Calculated properties

MnHfBr6 (space group R-3) by HISS => net magnetic moment μ 0.6 μB per atom
strontium europium silicide SrEuSi (space group Pnma) by r²SCAN => net magnetic moment μ 0.0 μB per atom
KTl2VF6 (space group P21/c) by r2SCAN+U => net magnetic moment μ 0.2 μB per atom
ZrMn2B2 (space group I4/mmm), (100) surface, 11.8 Å film by HISS => net magnetic moment μ 1.4 μB per atom
nickel vanadium oxide Ni4VO5 (space group I4/m) by r2SCAN+U => net magnetic moment μ 0.0 μB per atom
Ti12Zn3Sb (space group Pmmm) by r²SCAN => net magnetic moment μ 0.0 μB per atom
cubic double perovskite Ba2ZnReO6 by r²SCAN => net magnetic moment μ 0.1 μB per atom [lab value: net moment = 0.024 μB/atom (roughly, the net moment of a canted ferromagnet, at 2 K, by SQUID magnetometry, on a polycrystal)]
intermetallic NbV4Co (space group F-43m) by HISS => net magnetic moment μ 0.5 μB per atom